{"formula": "C10H13NO4", "sg": "P-1", "xc": "HSE", "calculated band gap [eV]": 4.69}
{"formula": "MgMo2CN2", "sg": "R-3m", "xc": "HSE", "calculated band gap [eV]": 0.00}
{"formula": "calcium rhodium tin germanide Ca2Rh4SnGe3", "sg": "P-4m2", "xc": "HSE", "calculated band gap [eV]": 0.00}
{"formula": "PtSe2 (platinum diselenide)", "sg": "R-3m", "xc": "HSE", "calculated band gap [eV]": 0.79, "experiment": "PtSe2 (1T, P-3m1): band gap 0.62 eV (film, bilayer, scanning tunneling spectroscopy)"}
{"formula": "Pt2CoNiCu2Al4", "sg": "Cm", "xc": "OFR2", "calculated band gap [eV]": 0.00}
{"formula": "GaSe (gallium selenide)", "sg": "P-6m2", "xc": "DD-r2SCANH with spin-orbit coupling", "calculated band gap [eV]": 2.18, "experiment": "band gap 2.0 eV (300 K)"}
{"formula": "Rb3Zn2MnF9", "sg": "P-3m1", "xc": "HSE", "calculated band gap [eV]": 4.80}
{"formula": "Ca4Ir0.5Pt0.5O6", "sg": "R-3c", "case": "randomly mixed alloy", "xc": "HSE", "calculated band gap [eV]": 1.49}
{"formula": "silver cobalt palladium arsenide AgCoPd2As2", "sg": "P-4m2", "case": "constrained to the RhCoPd2As2 lattice", "xc": "HISS", "remark": "doubtful: the cell isn't fully relaxed", "calculated band gap [eV]": 0.00}
{"formula": "HgZn4SSe4", "sg": "R3m", "case": "+1% (10-10) biaxial strain", "xc": "HSE", "calculated band gap [eV]": 1.09}
{"formula": "Zn2Ga", "sg": "Pnma", "xc": "r²SCAN", "calculated band gap [eV]": 0.00}
{"formula": "Sc-Ti-Au compound Sc4TiAu5", "sg": "P4/mmm", "xc": "r²SCAN", "calculated band gap [eV]": 0.00}
{"formula": "Pr-Ga compound PrGa6", "sg": "P4/nbm", "xc": "r²SCAN", "remark": "4f levels left out", "calculated band gap [eV]": 0.00}
{"formula": "ordered GaP0.2As0.8", "sg": "Imm2", "xc": "HSE", "calculated band gap [eV]": 1.63, "experiment": "GaP0.2As0.8 (alloy, F-43m): band gap 1.62 eV (300 K)"}
{"formula": "TlInAl2Br8", "sg": "R-3", "xc": "HSE", "calculated band gap [eV]": 4.35}
{"formula": "Ni-Cu-Zn compound Ni9CuZn2", "sg": "P4/mmm", "xc": "r²SCAN", "calculated band gap [eV]": 0.00}
{"formula": "KPbAsF6", "sg": "P3", "xc": "HSE", "calculated band gap [eV]": 5.95}
{"formula": "manganese molybdenum sulfide MnMo2S4", "sg": "C2/m", "xc": "r²SCAN", "calculated band gap [eV]": 0.33}
{"formula": "Au-Cu-Ga-Al compound AuCuGaAl", "sg": "F-43m", "xc": "HSE", "calculated band gap [eV]": 0.00}
{"formula": "ZnGe2F6", "sg": "C2/c", "xc": "HSE", "calculated band gap [eV]": 5.43}
{"formula": "NiPt6In", "sg": "P4/mmm", "xc": "r²SCAN", "calculated band gap [eV]": 0.00}
{"formula": "titanium hafnium aluminum carbide Ti3HfAl2C2", "sg": "P3m1", "xc": "r2SCAN+D3(BJ)-ATM+SOC", "calculated band gap [eV]": 0.00}
{"formula": "Ti4WIr3", "sg": "I4/mmm", "xc": "HISS", "calculated band gap [eV]": 0.00}
{"formula": "Sb2AsSe", "sg": "C2/m", "xc": "r²SCAN", "calculated band gap [eV]": 0.00}